Simulation summary

With r²SCAN, we obtain for Hf3GeO8 [I-42m] a bulk elastic modulus of 229 GPa. Calculations on Cu2GeTeSe2 [Imm2] with HSE06 with spin–orbit coupling yield a smallest principal electron effective mass of 0.17 m_e, a largest principal electron effective mass of 0.40 m_e, an electron density-of-states effective mass of 0.46 m_e, an electron effective density of states (Nc) at 300 K of 7.8e+18 cm^-3, a valence-band hole effective mass of 0.36 m_e and a mh* in the lightest direction of 0.19 m_e. With r²SCAN, we obtain for Ba2SrIn3 [Cmmm] an absorptive part of the interband relative permittivity at 3 eV of 4.4 and an absorptive part of the interband relative permittivity at 5 eV of 3.7. With r²SCAN+rVV10, we obtain for SrCaAg2Br6 [R3] a per-atom electron population of the occupied Ag(4d) states of 9.9, a DOS-weighted average of E − E_VBM over occupied Ag 4d states of -2.29 eV, a per-atom electron population of the occupied Br(4p) states of 5.7 and a DOS-weighted average of E − E_VBM over occupied Br 4p states of -2.51 eV. Calculations on Ti5Al2 [C2/m] with r²SCAN yield a G-modulus of 62.7 GPa, a Young modulus of 158 GPa, a ν of 0.26, a mass density of 4.16 g/cm3, a bulk modulus of 111 GPa and a universal elastic anisotropy index of 1.5. With LDA, we obtain for Tl2ZrBr6 [R-3] an atomic volume of 29.5 Å³ per atom. With r²SCAN with spin–orbit coupling, we obtain for positive charge carriers (holes) in InSiTe3 [P-31m] (remark: The undoped crystal's own electrons and holes change the coefficient by 10 μV/K or more up to 10¹⁸ per cm³ at 600 K and up to 10¹⁹ at 900 K, and the second set's often at heavier doping and lower temperature too. Those values, of which some even have their sign reversed, hang on the gap, and on giving electrons and holes the same relaxation time. r2SCAN usually makes a gap too narrow. HSE06 gives these bands a gap of 0.81 eV) a largest ratio of power factor to scattering time at 300 K of 16 ×10¹⁰ W/(m K² s), a largest ratio of power factor to scattering time at 600 K of 37 ×10¹⁰ W/(m K² s) and a largest ratio of power factor to scattering time at 900 K of 51 ×10¹⁰ W/(m K² s). Calculations on SrCu6Sb2 [P4/mmm] with r²SCAN yield an absorption cross section per particle volume (C_abs/V) for a small sphere immersed in water, 400 to 700 nm of 22 μm²/μm³ and an absorption cross section per particle volume (C_abs/V) for a small sphere immersed in water, 700 to 1350 nm of 9.0 μm²/μm³. Calculations on ordered Mg0.75Cd0.25Sb2 [P1] with phonons at Γ and the response to a field (r²SCAN+rVV10) yield a zero-frequency dielectric constant ε(0) given to AMSET of 11.0 and an effective polar phonon energy of 21 meV. Calculations on Ge/AlAs0.875P0.125 on GaAs(110) with HSE06 with spin–orbit coupling (remark: this method failed a lab check: barrier for electrons) yield a ΔEc (AlAs0.875P0.125 relative to Ge) of -0.0342 eV. Calculations on Y2SiAt2 [R-3m] with r²SCAN+rVV10 yield a single-layer electron affinity of 4.24 eV, a layer height h from lowest to highest nucleus of 7.30 Å, a relaxation strain of the exfoliated layer of 0.0 %, a basal spacing of the crystal of 10.80 Å and a shortest interlayer contact distance d_min of 4.27 Å. Calculations on the Va(Nb)^0 defect in Hf7Nb42Ge23 [Pm] (in the niobium-rich limit) with r²SCAN yield a formation energy E_f of 0.00 eV. In the lab, MgGeO3 (Pbca) shows an optical gap of 5.68 eV (polycrystal, 295 K, diffuse reflectance). Calculations on post-perovskite MgGeO3 [Cmcm] with RS-DDH yield a calculated band-gap energy of 5.52 eV. With r²SCAN, we obtain for Mg4Ag5Sn [P4/mmm] a g(EF) of 0.25 per eV per atom. Calculations on Ba2Ir3Pt [R-3m] with r²SCAN yield a lattice parameter a of 5.528 Å, a c-axis length of 13.98 Å, a mass density of 14.10 g/cm3 and an average nearest-neighbor distance ⟨dNN⟩ of 2.935 Å. With r²SCAN, we obtain for Sc2CuN [R-3m] a net magnetization of 0.00 Bohr magnetons per atom.